{"formula": "Ba9Pt2Au4", "sg": "P-3c1", "xc": "DFT (r2SCAN)", "bandgap calculated with spin–orbit coupling (SOC) [eV]": 0.00}
{"formula": "YbOs2P2", "sg": "I4/mmm", "xc": "DFT (r2SCAN)", "Re εr at 633 nm wavelength": 4.1, "absorptive part ε2 of the complex permittivity for 633 nm light": 11}
{"formula": "BiTeO4", "sg": "C2/c", "xc": "DFT (r2SCAN)", "total DOS at the Fermi energy calculated with SOC [per eV per atom]": 0.15}
{"formula": "C12H12I2N2Zn", "sg": "C2/c", "xc": "r2SCAN+rVV10", "E_hull [meV atom⁻¹]": 138, "cohesive energy per atom [eV per atom]": 4.78, "mass density [g/cm3]": 2.39, "ΔHf (incl. SOC) [eV per atom]": -0.135}
{"formula": "SrZrO3", "sg": "Pnma", "case": "interstitial O", "xc": "r2SCAN with HSE06 band edges", "no. of unpaired electrons for defect charge +2": 0.00, "no. of unpaired electrons for defect charge +1": 1, "no. of unpaired electrons for defect charge 0": 0.00, "no. of unpaired electrons for defect charge -2": 0.00}
{"formula": "TaV3CN3", "sg": "P4mm", "xc": "hybrid DFT (HSE06)", "heat of formation [eV per atom]": -0.9}
{"formula": "Bi2GeO5", "sg": "Cm", "xc": "DFT (r2SCAN)", "remark": "signs depend on the cell's orientation", "Pockels coefficient r21 [pm/V]": -1.21, "Pockels coefficient r51 [pm/V]": -1.13, "Pockels coefficient r53 [pm/V]": 0.92, "Pockels coefficient r23 [pm/V]": -0.65}
{"formula": "Cu10Mn2Sb4S13", "sg": "I-42m", "xc": "DFT (r2SCAN)", "E_hull [meV atom⁻¹]": 47, "cohesive energy per atom [eV per atom]": 3.62, "mass density [g/cm3]": 4.88, "ΔHf (incl. SOC) [eV per atom]": -0.379}
{"formula": "SrMg3Sn2", "sg": "C2/m", "xc": "DFT (r2SCAN)", "remark": "metallic, and in good metals electrons carry most of the heat", "K/G": 1.80, "P-wave velocity VP [km s⁻¹]": 4.13, "speed of sound (transverse waves) [km s⁻¹]": 2.33, "mean sound speed [km s⁻¹]": 2.60, "Debye temperature (ΘD) [K]": 256, "minimum phonon thermal conductivity [W/m-K]": 0.54}
{"formula": "TaNb3S8", "sg": "Imm2", "case": "under an applied pressure of 3 GPa", "xc": "r2SCAN+D3(BJ)", "first-shell S bond distance (max.) [angstrom]": 2.476, "relative volume change [%]": -5.647}
{"formula": "a-Se-S-Ge (14 at.% S and 10 at.% Ge, balance Se)", "xc": "r2SCAN+rVV10", "remark": "a learned potential made the glass; this method failed its lab check; its conductivities tend to be low", "Allen-Feldman thermal conductivity at 300 K [W/m-K]": 0.127, "thermal diffusivity a (T = 300 K) [mm²/s]": 0.0989}
{"formula": "Ba2Zn4Sn3Bi", "sg": "P-4m2", "xc": "DFT (r2SCAN)", "volume-normalized absorption cross section of a small nanosphere in water (400–700 nm) [μm²/μm³]": 12, "volume-normalized absorption cross section of a small nanosphere in water (700–1350 nm) [μm²/μm³]": 5.6}
{"formula": "InP(110)–Ag interface", "xc": "r2SCAN with HSE06 band edges", "remark": "this method failed a lab check: a barrier's change between two contacts on one III–V crystal; this method failed a lab check: a barrier's change between two nitrides or other such compounds on Si or Ge", "Ec − EF at the interface [eV]": 0.510, "EF − Ev at the interface [eV]": 0.826, "expt.": "Ag on InP: Schottky barrier for electrons 0.54 eV (single crystal, (110) face, n-type, clean UHV-cleaved surface, I-V), Schottky barrier for holes 0.86 eV ((100) face, 300 K, p-type, chemically etched surface, C-V)"}
{"formula": "LiSrAl3N4", "sg": "P-1", "xc": "revPBE", "heat of formation [eV per atom]": -1.0}
{"formula": "CaMgTe2", "sg": "P4/mmm", "xc": "optB88-vdW", "cell volume per atom [Å³ per atom]": 30}
{"formula": "L12 LaSn3", "sg": "Pm-3m", "xc": "PBEsol+SOC", "electron-phonon coupling strength": 0.78, "relative contribution of the three lowest phonon branches to λ [%]": 36, "critical temperature for superconductivity [K]": 3.5, "anisotropic superconducting transition temperature [K]": 3.8, "McMillan Tc [K]": 3.7, "critical temperature Tc estimated with the Allen–Dynes equation [K]": 3.9, "expt.": "electron–phonon coupling constant 0.8 (by McMillan's formula, experimental value quoted from Toxen et al.), superconducting temperature 6.45 K (Cu3Au type)"}
{"formula": "TiZrNi", "sg": "I4mm", "xc": "SevenNet-0 (machine-learned potential)", "heat of formation [eV per atom]": -0.2}
{"formula": "LaNi2In5", "sg": "Immm", "xc": "DFT (r2SCAN)", "number of 5d electrons per lanthanum atom in filled states": 2.0, "DOS-weighted average of E − EF over occupied La 5d states [eV]": -2.20, "number of 4f electrons per lanthanum atom in filled states": 0.2, "DOS-weighted average of E − EF over occupied La 4f states [eV]": -1.29, "number of 3d electrons per nickel atom in filled states": 8.9, "DOS-weighted average of E − EF over occupied Ni 3d states [eV]": -1.82}
{"formula": "TiAg2In", "sg": "Fm-3m", "xc": "PET-OMAD-S (machine-learned potential)", "lowest zone-centre optic mode frequency (negative when imaginary) [cm^-1]": 111.3}
{"formula": "Sr2Zn2Bi3", "sg": "Cmcm", "xc": "r2SCAN+rVV10", "average QTAIM charge of Sr [e]": 1.37, "average QTAIM charge of Zn [e]": 0.01, "average QTAIM charge of Bi [e]": -0.92}
{"formula": "Pd2Te", "sg": "Pnma", "xc": "DFT (r2SCAN)", "D(EF) [per eV per atom]": 0.49}
{"formula": "Zr4InPN2", "sg": "P-6m2", "xc": "DFT (r2SCAN)", "interband contribution to ε2 at 3 eV": 17, "interband contribution to ε2 at 5 eV": 7.8}
{"formula": "SrAgP", "sg": "P6_3/mmc", "xc": "DFT (r2SCAN)", "heat of formation [eV per atom]": -0.9}
{"formula": "TlVSbCl6", "sg": "P312", "xc": "r2SCAN+U+rVV10", "E_hull [meV atom⁻¹]": 54, "mass density [g/cm3]": 3.70, "ΔHf (incl. SOC) [eV per atom]": -1.182}
{"formula": "C8H16CuIN2", "sg": "C222_1", "xc": "r2SCAN+rVV10", "density of states effective mass for electrons [m_e]": 1.7, "effective density of states for electrons at T = 300 K [cm^-3]": 5.8e+19, "spacing of the two lowest CBs [eV]": 0.38, "valence-band hole effective mass [m_e]": 3.3, "density of states effective mass of holes [m_e]": 4.7, "effective density of states at the valence band edge at 300 K [cm^-3]": 2.6e+20}
{"formula": "Rb3Cu2ZnF9", "sg": "C2", "xc": "r2SCAN+U", "Bader volume averaged over Rb sites [Å^3]": 21.6, "Bader volume averaged over Cu sites [Å^3]": 9.0, "Bader volume averaged over Zn sites [Å^3]": 8.6, "Bader volume averaged over F sites [Å^3]": 13.1}
{"formula": "amorphous hafnium aluminum oxide (Al/(Hf+Al) = 0.28)", "xc": "r2SCAN+rVV10", "remark": "a learned potential made the glass", "ρ [g/cm3]": 8.180, "elastic modulus (E) [GPa]": 170.534, "average cation coordination number": 6.066, "average bond length [angstrom]": 2.049, "energy of formation [eV per atom]": -3.607}
{"formula": "CdIr2Sn2", "sg": "P-3m1", "xc": "DFT (PBEsol)", "lowest zone-centre optic mode frequency (negative when imaginary) [cm^-1]": 74.82}
{"formula": "W3MoAl", "sg": "C2/m", "xc": "DFT (r2SCAN)", "unscreened free-carrier plasma energy ħω_p [eV]": 3.57, "lowest-energy plasmon [eV]": 23.77, "fraction of incident sunlight absorbed by an opaque specimen [%]": 43, "luminous transmittance T_lum for a 10 nm thin film [%]": 13, "energy width ΔE of the hyperbolic window [eV]": 0.00, "avg. Im ε_inter for λ from 800 to 2500 nm": 32}
{"formula": "half-Heusler TiPtSn(110) surface", "case": "outermost layer TiPtSn, subsurface TiPtSn", "xc": "DFT (r2SCAN)", "E_surf [J/m^2]": 1.9}
{"formula": "Cu2AlBS4", "sg": "I-4", "case": "+1.6% biaxial strain in the (001) plane", "xc": "DFT (r2SCAN)", "lowest zone-centre optic mode frequency (negative when imaginary) [cm^-1]": 86.11}
{"formula": "MoAl4", "sg": "Cm", "case": "at a temperature of 300 K", "xc": "DFT (r2SCAN)", "cubic anharmonic force as a percentage of the harmonic force at classical thermal displacements": 14, "percentage contribution of four-phonon processes to the scattering of heat-carrying phonons": 5, "off-diagonal contribution to lattice thermal conductivity in percent": 9}